At the r²SCAN+U and HSE06 level, FeTe6O13 in No. 2 shows an electronic permittivity of 4.65, an ionic permittivity of 24.2, a refractive index of 2.16, a birefringence of 0.124, a reflectance below the gap of 0.134 and an electronic polarisability of 38.1 Å³ per formula unit.

According to HSE06, Ag2Ta4O11 in No. 167 has an electronic permittivity of 4.98, a refractive index of 2.23, a birefringence of 0.061, a reflectance below the gap of 0.145 and an electronic polarisability of 28.0 Å³ per formula unit.

At the HSE06 level, BaLa2O4 in No. 227 shows an electronic permittivity of 3.45, a refractive index of 1.86, a birefringence of 0.000, a reflectance below the gap of 0.090 and an electronic polarisability of 15.5 Å³ per formula unit.

According to HSE06, BiCuTeO6 in No. 13 has an electronic permittivity of 4.45, a refractive index of 2.11, a birefringence of 0.327, a reflectance below the gap of 0.127 and an electronic polarisability of 16.0 Å³ per formula unit.

According to HSE06, InCrO4F in No. 12 has an electronic permittivity of 3.04, a refractive index of 1.74, a birefringence of 0.105, a reflectance below the gap of 0.073 and an electronic polarisability of 10.5 Å³ per formula unit.

According to r²SCAN and r²SCAN+rVV10, Ba3InS4Cl in No. 140 has an electronic permittivity of 4.71, an ionic permittivity of 12.2, a refractive index of 2.17, a birefringence of 0.067, a reflectance below the gap of 0.136 and an electronic polarisability of 33.1 Å³ per formula unit.

According to HSE06, Ca3Al2Si3O12 in Ia-3d has an electronic permittivity of 2.98.

According to r2SCAN, Na2Te4O9 in No. 2 has an electronic permittivity of 3.86, an ionic permittivity of 13.8, a refractive index of 1.96, a birefringence of 0.304, a reflectance below the gap of 0.106 and an electronic polarisability of 27.3 Å³ per formula unit.

At the r²SCAN+U and HSE06 level, Ba4Mn3O7(BO3) in No. 38 shows an electronic permittivity of 4.40, an ionic permittivity of 13.2, a refractive index of 2.10, a birefringence of 0.068, a reflectance below the gap of 0.125 and an electronic polarisability of 32.0 Å³ per formula unit.

According to HSE06, SnS2 in No. 166 has an electronic permittivity of 6.20, a refractive index of 2.49, a birefringence of 0.542, a reflectance below the gap of 0.182 and an electronic polarisability of 10.6 Å³ per formula unit. Experimentally, SnS2 (CdI2 type, P-3m1) has a size of the birefringence of 0.69 (single crystal, at 690 nm). Experimentally, SnS2 (P-3m1) has an electronic permittivity of 7.6 (in the basal plane) and a refractive index of 2.16 (along c).

At the r2SCAN level, AgCuCdSiS4 in No. 82 shows an electronic permittivity of 6.46, an ionic permittivity of 3.01, a refractive index of 2.54, a birefringence of 0.007, a reflectance below the gap of 0.189 and an electronic polarisability of 25.3 Å³ per formula unit.